r²SCAN with HSE06 band edges predicts that Si on N's site in MgCN2 [P63/mmc] (remark: further charges may be stable) has a ZPL position for electron capture by a center of charge 0 of 1.65 eV, a relaxation energy E_rel (electron capture, initial charge 0) of 0.70 eV, an average vibrational quantum for electron capture by a centre of charge 0 of 103 meV, a HR factor S, lower limit (e⁻ capture, charge state 0) of 6.8, a classical energy barrier to non-radiative electron capture by the defect in charge state 0 of 0.32 eV and a PL peak position for radiative electron capture by the 0 charge state of 0.94 eV.
GFN1-xTB (tight binding) gives N8Si5Zr [#216] a bulk modulus B_0 of 215 GPa.
SevenNet-l3i5 (machine-learned potential) gives intermetallic WRhPd6 [#123] a ΔE_f of 0.0 eV/atom.
Experiment gives CuMnO2 (C2/m) a bulk modulus of 116 GPa (monoclinic distorted delafossite, powder, synchrotron XRD in diamond anvil cell). r²SCAN+U predicts that crednerite (CuMnO2) has a bulk modulus B_0 of 129 GPa.